1. PdIn2 (Fm-3m): r2SCAN minimum optical phonon frequency ω_min at the Γ point (imaginary modes negative) 128.4 cm-1
2. MnAlGe (Pmmn), spins up-up-down-down: HISS (remark: doubtful: it includes the strain energy of another functional's geometry) energy relative to the ferromagnetically initialized state 12.93 meV per Mn atom
3. anti-Ruddlesden-Popper Ca4P2O, H(i) center: r2SCAN, against HSE06's band edges donor energy level below the bottom of the conduction band 0.89 eV, defect acceptor level above the valence band edge 1.16 eV, deepest defect energy level (above the VBM or below the CBM, whichever is closer) 0.89 eV
4. BaF2 (111) covered by La (001): r2SCAN+rVV10 separation between the metal and substrate slabs 2.54 Å
5. Ca2Fe3O7 (P21): HSE06 theoretical band gap E_g 1.83 eV
6. PaCoP (P-3m1): r2SCAN lightness (L*) 78, color coordinate a* -1, b* coordinate in CIELAB colour space 2, CIELAB chroma 2
7. Mg2Rh5GaB2 (P4/mbm): r2SCAN + spin-orbit coupling (remark: The undoped crystal's own electrons and holes change the coefficient by 10 μV/K or more up to 10²¹ per cm³ at 300 K, up to 10²¹ at 600 K and up to 10²¹ at 900 K, and the second set's often at heavier doping and lower temperature too. Those values hang on the overlap, and on giving electrons and holes the same relaxation time. r2SCAN can close a real gap) intrinsic a-axis thermopower at 300 K 6 uV/K, intrinsic a-axis thermopower at 600 K 10 uV/K, intrinsic a-axis thermopower at 900 K 12 uV/K, Seebeck tensor component S_cc at 300 K without doping 15 uV/K, Seebeck tensor component S_cc at 600 K without doping 25 uV/K, Seebeck tensor component S_cc at 900 K without doping 35 uV/K
8. BaSi2B2O8 (Pnma), at 300 K: r2SCAN κ_L along a in a single 100 nm grain 2.5 W/mK, intragrain lattice thermal conductivity along b for a grain size of 100 nm 4.1 W/mK, intragranular κ_lat along the c axis (grain size 100 nm) 3.0 W/mK
9. Ba2Mg3F10 (C2/m), F vacancy, site 4i at 0.26 0 0.72: r2SCAN with HSE06 band edges ZPL for capture of a valence-band hole (initial charge state 0) 7.29 eV, lattice reorganization energy λ (h⁺ capture, initial q = 0) 1.73 eV, mean energy of the phonons coupled to hole capture by a centre of charge 0 40 meV, lower limit of the Huang-Rhys parameter for hole capture at q = 0 43.5, classical barrier for nonradiative hole capture in charge state 0 4.46 eV, free-to-bound emission peak (radiative hole capture, initial q = 0) 5.56 eV
10. Bi4Se2S (R-3m): r2SCAN+rVV10 theoretical band gap E_g 0.00 eV
11. melt-quenched amorphous Zn0.56Si0.24In0.12Ga0.08O1.34: r2SCAN+rVV10 (remark: a learned potential made the glass) glass-limit thermal conductivity at 300 K from Cahill's formula 0.96 W/mK, Cahill–Pohl κ_min(T → ∞) 1.1 W/mK, longitudinal wave velocity 5.16 km s⁻¹, transverse acoustic velocity 2.65 km s⁻¹
12. Sc3Ga5O12 (Ia-3d): r2SCAN enthalpy of formation -2.70 eV/atom
13. eta-AuSn4 (Ccce), -1.6% biaxial strain in the (010) plane: r2SCAN+SOC volume 25.0 Å^3/atom; vs experiment: unstrained AuSn4 (Aea2): volume 24.84 Å³/atom (diffraction)
14. ScMo2Al (F-43m): r2SCAN mean Bader basin volume V_Bader of Sc 10.2 Å³, mean Bader basin volume V_Bader of Mo 20.7 Å³, mean Bader basin volume V_Bader of Al 14.4 Å³
15. CsCdAsS3 (P21/c): r2SCAN+rVV10 theoretical direct gap E_g^dir 3.02 eV
16. KPaV2O8 (P-3m1): r2SCAN shifted to the HSE06 gap direct absorption onset at α = 1 μm⁻¹ 4.76 eV, theoretical blueshift of the absorption onset from the bandgap 0.07 eV, direct absorption onset at α = 10 μm⁻¹ 4.82 eV, α at 589 nm (direct transitions only) 0.00 per μm, maximum theoretical PV efficiency for a 0.5-micrometer-thick absorber (direct absorption only) 0.0 %